First-principles data

At the DFT-LDA level, Au10Co2InSn3 (Cm) (spins ferromagnetic) shows a net magnetic moment of 0.13 μB/atom. At the Boltzmann equation in r2SCAN level, Zn3BeSe4 (P-43m) shows a share of the lattice thermal conductivity that is tunnelling between modes at 300 K by the Boltzmann equation in r2SCAN of 0.95 %, a ratio of the best direction's lattice thermal conductivity to the worst's at 300 K by the Boltzmann equation in r2SCAN of 1.00, a lattice thermal conductivity in its worst direction at 300 K by the Boltzmann equation in r2SCAN of 15.97 W/(m K), a mean width of the phonons, as a share of their frequency, at 300 K by the Boltzmann equation in r2SCAN of 0.67 % and a mean lattice thermal conductivity in r2SCAN at 300 K of 16.0 W/(m K). At the HSE level, Ni7PdPt3 (P1) shows a computed band gap of 0.00 eV. At the r²SCAN level, Ga5LaNi2 (Immm) shows a net magnetic moment of 0.00 μB/atom. At the r²SCAN level, Zr12TiIn3 (P4/mmm) shows an interband ε2 (0.5 eV) of 85, an interband ε2 (0.75 eV) of 68, an interband ε2 (1 eV) of 50, an interband ε2 (1.25 eV) of 42, an interband ε2 (1.5 eV) of 30 and an interband ε2 (2 eV) of 22. At the GGA-PBEsol level, titanium on the manganese site (Ti_Mn) in AsCrMn (P4/nmm) (1 in 8) (remark: doubtful) shows a lattice constant a of 3.599 Å, a lattice constant c of 6.102 Å, a mean distance from the doped site to its 9 nearest neighbours of 2.650 Å and a change in volume per atom of 1.265 %. At the r²SCAN level, CrMoTi2 (C2/m) shows a largest atomic moment of 2.66 μB, a magnetisation of 0.00 T, a size of the spin polarisation at Fermi level of 0.00 % and a lead of parallel spins over the best other order of -249 meV per magnetic atom. At the r²SCAN level, Ag6BO8S (I41/amd) shows a nearest neighbours (S–O) of 1.48 Å, a nearest neighbours (B–O) of 1.49 Å and a nearest neighbours (Ag–O) of 2.15 Å. According to HSE, a vacant gallium site (Va_Ga) in Ga3LaO7Sr (Cmm2) (site 4e at 0 0.36 0.54) has a transition level above valence band (0/-1) of 2.26 eV, a transition level below conduction band (0/-1) of 2.78 eV, a transition level above valence band (-1/-2) of 2.51 eV, a transition level below conduction band (-1/-2) of 2.53 eV, a transition level above valence band (-2/-3) of 2.62 eV and a transition level below conduction band (-2/-3) of 2.42 eV. At the r²SCAN level, a largely disordered CaMg/HfO2 stack (remark: a learned potential made the glass; this method failed its lab check) shows an effective work function of 3.232 eV. According to HSE, C2GeSi7 (R3m) (remark: without LO-TO splitting) has a highest zone-center phonon frequency of 773 cm-1. According to r2SCAN+rVV10 with HSE06 band edges, selenium on the bismuth site (Se_Bi) in BiSb3Se6 (P21/m) (in the growth that favours it most) (remark: further charges may be stable) has a formation energy with Fermi level in mid gap of 0.44 eV. According to GW (G0W0 from r2SCAN), La2MgO12Sr2Ti3 (P1) has a quasiparticle weight at valence top of 0.75, a quasiparticle weight at conduction bottom of 0.75 and a computed band gap with spin-orbit coupling of 4.13 eV. At the r²SCAN level, Cl4CuGa (P-42c) (remark: signs depend on the cell's orientation) shows a piezoelectric stress coefficient (e14) of 0.08 C/m² and a piezoelectric stress coefficient (e36) of 0.09 C/m². At the PET-OMat-S (machine-learned potential) level, the (100) facet of CrLi2NaO4 (I-42m) (12.5 Å film) shows a surface energy of 0.68 J/m2. According to r²SCAN, Al3HfPd4 (R-3m) (remark: metallic, and in good metals electrons carry most of the heat) has a bulk over shear modulus of 4.53, a longitudinal sound speed of 4.83 km/s, a transverse sound speed of 1.99 km/s, a mean sound speed of 2.26 km/s, a Debye temperature of 271 K and a minimum lattice thermal conductivity of 0.80 W/(m K). According to r2SCAN+U, InLaMo2O8 (P-3m1) has a bulk over shear modulus of 3.21, a longitudinal sound speed of 3.32 km/s, a transverse sound speed of 1.56 km/s, a mean sound speed of 1.75 km/s, a Debye temperature of 191 K and a minimum lattice thermal conductivity of 0.48 W/(m K). At the r²SCAN level, the (101) facet of vanadyl arsenate (Pnma) shows a surface energy of 0.55 J/m2. At the HSE level, CrFe3Ni2O24P6 (R3) shows a sizes of the largest moments within atomic spheres (Fe) of 4.04 μB, a sizes of the largest moments within atomic spheres (Ni) of 1.77 μB and a sizes of the largest moments within atomic spheres (Cr) of 1.38 μB. According to r²SCAN, AlGeSc (Cmcm) has a states at the Fermi level per eV per atom of its element (Sc 3d) of 0.50, a states at the Fermi level per eV per atom of its element (Al 3p) of 0.086, a states at the Fermi level per eV per atom of its element (Ge 4s) of 0.015 and a states at the Fermi level per eV per atom of its element (Ge 4p) of 0.21. At the r2SCAN+U level, BBiCo2O10P2 (P21/m) shows a field gradient Vzz (P) of 2.17 ×10²¹ V/m² and a field gradient's asymmetry (P) of 0.35. At the PET-OMAD-S (machine-learned potential) level, Ag2LiSbTe4 (I-42m) shows a formation energy of -0.12 eV/atom. According to GGA-PBEsol, Cu2S4TiZn (Pmn21) has a formation energy of -0.76 eV/atom. At the r²SCAN level, Na2S3SeTa2 (P3m1) shows an electron mass (in the ab plane) of 0.71 m_e and an electron mass (along c) of 0.38 m_e. At the OFR2 level, Hf12STe3 (P1) (+3.6% biaxial strain in the (001) plane) shows a density of states within about 0.4 eV of the Fermi level of 0.686 states/eV per atom. When AgGaSe2 (I-42d) is measured, the band gap is 1.81 eV (298 K, direct). According to r2SCAN+rVV10, chalcopyrite AgGaSe2 (I-42d) has a computed band gap of 0.81 eV. Experimentally, La4O12Ti3 (R-3) has a band gap of 3.95 eV (powder, diffuse reflectance onset). According to HSE, La4O12Ti3 (P-1) has a computed band gap of 3.44 eV. According to HSE, arsenopyrite-type RuSSb has a computed least direct gap of 1.74 eV and a computed band gap with spin-orbit coupling of 1.50 eV. At the r²SCAN level, sodium trititanate (P21/m) (at 300 K) shows a frequency below which heat is carried (50%) of 88 cm-1 and a frequency below which heat is carried (90%) of 478 cm-1. At the SevenNet-l3i5 (machine-learned potential) level, Co3Cu8 (C2/m) shows a formation energy of 0.07 eV/atom. According to r2SCAN+rVV10, AlGaMgTe4 (I-4) (remark: without LO-TO splitting) has a highest zone-center phonon frequency of 317 cm-1. According to r²SCAN, BO3PSr3 (P63/mmc) (at 600 K) has a frequency below which heat is carried (50%) of 52 cm-1 and a frequency below which heat is carried (90%) of 174 cm-1.